Computed values

r²SCAN gives Ba2Sr3Pd2 in #12 a nearest neighbours (Sr–Pd) of 3.12 Å and a nearest neighbours (Ba–Pd) of 3.15 Å. r2SCAN shifted to the HSE06 gap predicts that Sr6AmO8 in #225 has a direct absorption at 589 nm of 0.00 per μm and an efficiency of an ideal solar cell 0.5 μm thick by direct absorption of 5.6 %. r²SCAN gives HfPt5Au2 in #139 an absorption of a small sphere in water (400 to 700 nm) of 12 μm²/μm³ and an absorption of a small sphere in water (700 to 1350 nm) of 3.7 μm²/μm³. r2SCAN+rVV10 predicts that the trigonal Hf2N2S (0001)/trigonal CaZn2P2 (0001) interface has a work of separation of 0.60 J/m², a shortest distance across of 2.39 Å and an interface dipole of 0.34 eV. r²SCAN gives CaIr2Al5 in #71 a width of hyperbolic range of 0.00 eV and a mean interband ε2 from 800 to 2500 nm of 40. r²SCAN gives La2PdPtZn4 in #38 an absorption of a small sphere in water (400 to 700 nm) of 17 μm²/μm³ and an absorption of a small sphere in water (700 to 1350 nm) of 6.1 μm²/μm³. strained cells' levels (r2SCAN, without spin-orbit coupling) predicts that Y3InTe6 in Cmc21 (temperature: 900, bands: hse06, carriers: holes, doping: 19) has a holes' deformation potential of 2.6 eV. SOGGA11 predicts that TiCoSi in P-62m (remark: doubtful: the average over energy may be far from the value at the Fermi level itself, and can even change the other way) has a density of states within about 0.4 eV of the Fermi level of 0.711 states/eV per atom. r2SCAN+rVV10 predicts that amorphous Ge20Sb5S48Te27 (remark: a learned potential made the glass) has a density of 3.83 g/cm³. r2SCAN with spin–orbit coupling gives In3AsSe3 in Cm (remark: The undoped crystal's own electrons and holes change the coefficient by 10 μV/K or more up to 10¹⁸ per cm³ at 600 K and up to 10¹⁹ at 900 K, and the second set's often at heavier doping and lower temperature too. Those values, of which some even have their sign reversed, hang on the gap, and on giving electrons and holes the same relaxation time. r2SCAN usually makes a gap too narrow. HSE06 gives these bands a gap of 0.91 eV) a undoped conductivity over relaxation time (300 K) of 0.00030 ×10¹⁸ per Ω m s, a undoped conductivity over relaxation time (600 K) of 0.070 ×10¹⁸ per Ω m s and a undoped conductivity over relaxation time (900 K) of 0.49 ×10¹⁸ per Ω m s. the RPA on a reaction (on r2SCAN's orbitals) gives Ni2B in I4/mcm (reaction: uptake_S) an energy given off on taking up solid S by the RPA of 0.67 eV per S atom. r2SCAN+rVV10 predicts that Rb6Ta4S25 in #15 has a calculated band gap of 1.59 eV. Experimentally, it has a band gap of 2.35 eV (powder, diffuse reflectance). PET-OMAD-S (machine-learned potential) gives Cd7S2Se3Te2 in #160 a formation energy of -0.50 eV/atom. GGA-PBEsol predicts that AuNiIn2 in P3m1 has a volume of 18.9 Å³/atom. r2SCAN shifted to the HSE06 gap predicts that Rb2AuF5 in P4/mmm has a refractive index at long wavelengths of 1.51, an electronic permittivity of 2.28, a refractive index at 589 nm of 1.53, a birefringence at long wavelengths of 0.108, a birefringence at 589 nm of 0.119 and an onset of direct absorption at 1 per μm of 5.21 eV. PBEsol with spin–orbit coupling gives NiAs-type RhBi a plasma energy of 5.7 eV, a root mean square Fermi speed of 0.61 ×10⁶ m/s, a coupling weighted logarithmic mean phonon energy of 8.3 meV, a coupling weighted root mean square phonon energy of 12 meV, a lambda times mean square phonon energy of 120 meV² and a phonon energy below which half of lambda lies of 8.1 meV.